Simulation summary

Si, Ba_Si, in the growth that favours it most / r2SCAN with HSE06 band edges / ΔHf (EF = E_VBM + Eg/2) 4.65 eV
Tb2BeGe2 (space group P4/mbm) / r²SCAN (remark: 4f moments left out) / total magnetic moment per atom 0.00 μB per atom
V7Pt (space group I4/mmm) / GGA-PBEsol / density of states within about 0.4 eV of the Fermi energy 0.890 states/eV per atom
KV4O10 (space group Pma2) / r2SCAN+U / highest magnetic moment on any atom 0.61 μB / saturation magnetization 0.00 T / FM stabilisation energy against the most favourable competing order -12 meV per magnetic atom
AgInxGa1−xSe2 (x = 0.5) (space group I-42d), random solid solution / HSE06 / calculated band-gap energy (incl. SOC) 1.11 eV / calculated band-gap bowing 0.14 eV; vs experiment: undoped AgIn0.5Ga0.5Se2 (alloy, I-42d): band gap 1.4 eV (optical transmission edge)
SrMg4Ga4 (space group P42/nmc) / r²SCAN / volume-normalized absorption cross section of a small nanosphere in water (400–700 nm) 11 μm²/μm³ / volume-normalized absorption cross section of a small nanosphere in water (700–1350 nm) 3.3 μm²/μm³
HgZn2Te3 (space group I-4m2) / GLLB-SC / hole eff. mass (directional harmonic avg.) 0.125 m_0
Dy4NiGa12 (space group Im-3m) / r²SCAN / stiffness matrix element C11 163 GPa / stiffness matrix element C12 48.7 GPa / stiffness matrix element C44 61.6 GPa
Pt3AgGa2 (space group P4/mmm) / r²SCAN / Pt-5d N(EF) per eV per Pt atom 0.30 / Ag-4d N(EF) per eV per Ag atom 0.057 / Ga-4s N(EF) per eV per Ga atom 0.098 / Ga-4p N(EF) per eV per Ga atom 0.23
CsHgInI6 (space group P312) / r2SCAN+D4 (remark: without LO-TO splitting) / maximum zone-center phonon frequency (no LO-TO splitting) 144 cm^-1
GeSi3 (space group P-4m2) / r²SCAN / electron eff. mass (ab plane) 0.52 m_0 / electron mass parallel to the c-axis 0.23 m_0
B1 PbS, Mo_i, in the growth that favours it most / r2SCAN+rVV10 with HSE06 band edges (remark: further charges may be stable) / ΔHf (EF = E_VBM + Eg/2) 2.99 eV
Ca3Ni4Ga4 (space group I-43m), (211) surface, Ca (out of CaNiGa) termination above Ga and, on the other side, NiGa (out of CaNiGa) termination above 2 Ni / r²SCAN / avg. surface energy γs 1.25 J/m2 / average isotropic surface stress (positive = tensile) 1.1 N/m
In2Pb (space group Fm-3m) / PET-MAD-S 1.6 (machine-learned potential) / mean atomic volume 33.0 Å^3/atom
Sr3PdO4 (space group Pbam) / r²SCAN / bulk modulus K 87 GPa
Hf2Ti3Rh (space group R-3m) / r²SCAN / E_f -0.35 eV/atom
glassy Mg-Ta-Hf-Al-O (cation ratio Mg:Ta:Hf:Al = 28:26:24:22) / r2SCAN with HSE06's shift (remark: a learned potential made the glass) / calculated Tauc gap 5.054 eV / refractive index (633 nm) 1.964
Ca4IrAg (space group C2/c) / r²SCAN / interband ε2 at 0.5 eV 60 / interband ε2 at 0.75 eV 45 / interband ε2 at 1 eV 31 / interband ε2 at 1.25 eV 24 / interband ε2 at 1.5 eV 17 / interband ε2 at 2 eV 9.8
SrS2 (space group I4/mcm), at 4.5 GPa / PET-MAD-S 1.6 (machine-learned potential) / direction-averaged lattice contribution to the thermal conductivity at room temperature 7.999 W/m·K / in-plane (⊥ c) lattice thermal conductivity at room temperature 8.058 W/m·K / κL,c(300 K) 7.880 W/m·K / directionally averaged lattice thermal conductivity at room temperature without isotope scattering 8.057 W/m·K
La2SiCl2 (space group R-3m) / r2SCAN with spin–orbit coupling / electronic band gap at the r2SCAN+SOC level 0.48 eV
glassy La-Hf-Al-O (cation ratio La:Hf:Al = 40:33:27) / r2SCAN+rVV10 (remark: a learned potential made the glass; this method failed its lab check; its conductivities tend to be low) / harmonic Allen-Feldman heat conductivity at room temperature 0.757 W/m·K / thermal diffusivity a (T = 300 K) 0.332 mm²/s
LiFeHfTiO6 (space group R3) / HSEsol / highest spin moment of any atom 4.207 μB
Li3TlGa2O6 (space group Pc) / r2SCAN+rVV10 / ρ_calc 5.59 g cm⁻³ / formation energy with respect to competing phases 20 meV atom⁻¹ / cohesive energy per atom 4.45 eV/atom
Ag5Zn2F12 (space group C2/m) / r²SCAN / stiffness matrix element C46 2.8 GPa